Simulation summary

DFT-r2SCAN run on Rb₄PoO₄ (space group P1̄, no. 2) finished: average volume per atom = 23 A^3/atom
DFT-r2SCAN run on ordered SrZn₀.₅Cd₀.₅OTe (space group Cm, no. 8) finished: average volume per atom = 25 A^3/atom
DFT-r2SCAN run on Sr₂Ag₃In₄Ge (space group P4̄m2, no. 115) finished: average volume per atom = 25 A^3/atom
HSE06+D3 run on BeI₂ (space group I4₁/acd, no. 142) finished: average volume per atom = 31 A^3/atom; vs experiment: volume 33.01 Å³/atom (diffraction)
DFT (LDA) run on wurtzite InSb (space group P6₃mc, no. 186), uniaxially strained by +0.75% along [0001] finished: average volume per atom = 34 A^3/atom; vs experiment: unstrained InSb (F-43m): volume 33.85 Å³/atom (diffraction)
DFT-r2SCAN run on Sc4Pd2AgIn (space group R-3m), +0.5% biaxial strain in the (11-20) plane finished: average volume per atom = 20 A^3/atom
BEEF-vdW run on Ba2N2H (space group C2/c) finished: average volume per atom = 22 A^3/atom
r2SCAN+U+rVV10 run on Ag₃MnBr₇ (space group Cm, no. 8) finished: average volume per atom = 29 A^3/atom
AM05 run on CuAl₄InO₈ (space group R3m, no. 160) finished: average volume per atom = 10 A^3/atom
r2SCAN+U run on CrMo2F9 (space group Cmcm) finished: average volume per atom = 16 A^3/atom
DFT-PBEsol run on ordered Ba₀.₅Sr₀.₅FeC₃ (space group Fm3̄m, no. 225) finished: average volume per atom = 12 A^3/atom
DFT-r2SCAN run on cavoite (CaV₃O₇) finished: average volume per atom = 13 A^3/atom; vs experiment: volume 13.00 Å³/atom (200 K, diffraction)
DFT-r2SCAN run on ordered Sr₀.₅Ca₀.₅O (space group P4/mmm, no. 123), at a pressure of 6 GPa finished: average volume per atom = 15 A^3/atom
r2SCAN+U run on FeP₄O₁₁ (space group P1̄, no. 2) finished: average volume per atom = 13 A^3/atom; vs experiment: volume 12.67 Å³/atom (293 K, diffraction)
DFT-PBEsol run on TaNbN (space group Cm), -1.5% biaxial strain in the (001) plane finished: average volume per atom = 13 A^3/atom
DFT (LDA) run on powellite (CaMoO₄) finished: average volume per atom = 12 A^3/atom; vs experiment: volume 12.99 Å³/atom (298 K, diffraction)
DFT-HSE06 run on CsAlSe2 (space group C2/c) finished: average volume per atom = 36 A^3/atom
PET-OMat-S (machine-learned potential) run on CsRbPdH₂ (space group R3m, no. 160) finished: average volume per atom = 32 A^3/atom
DFT-r2SCAN run on WSiC₂ (space group R3m, no. 160), uniaxially strained by +1.6% along [11̄00] finished: average volume per atom = 12 A^3/atom
MACE-MPA-0 (machine-learned potential) run on MnIr₅ (space group Cmmm, no. 65) finished: average volume per atom = 14 A^3/atom
r2SCAN+rVV10 run on BaHfZnAs₃ (space group P2₁/m, no. 11) finished: average volume per atom = 25 A^3/atom
DFT-r2SCAN run on Gd2OSe2 (space group Pnma) finished: average volume per atom = 23 A^3/atom; vs experiment: volume 22.22 Å³/atom (153 K, diffraction)
r2SCAN+U run on La₁₆Ni₈O₃₃ (space group I4̄, no. 82) finished: average volume per atom = 13 A^3/atom
r2SCAN+rVV10 run on ZnGaON (space group Pmn21) finished: average volume per atom = 11 A^3/atom
DFT-PBEsol run on Cs₂SnCl₂I₂ (space group I4/mmm, no. 139), under biaxial strain of +0.8% in the (100) plane finished: average volume per atom = 42 A^3/atom
r2SCAN+rVV10 run on NaTlZrBr₆ (space group P3̄1c, no. 163) finished: average volume per atom = 34 A^3/atom
DFT-r2SCAN run on Ta5Nb3 (space group P4/mmm) finished: average volume per atom = 18 A^3/atom
DFT-HSE06 run on YCoP₂ (space group I4̄m2, no. 119) finished: average volume per atom = 16 A^3/atom
DFT-r2SCAN run on Zn₂AlO₂N (space group Cmc2₁, no. 36) finished: average volume per atom = 11 A^3/atom
r2SCAN+SOC run on HfZr₂N (space group C2, no. 5), uniaxially strained by +1% along [100] finished: average volume per atom = 18 A^3/atom
r2SCAN+rVV10 run on C18H20Cl6N2O2Pt (space group P-1) finished: average volume per atom = 11 A^3/atom
SevenNet-l3i5 (machine-learned potential) run on Sc₃TiSn₂N₂ (space group P3m1, no. 156), under biaxial strain of +1.6% in the (0001) plane finished: average volume per atom = 17 A^3/atom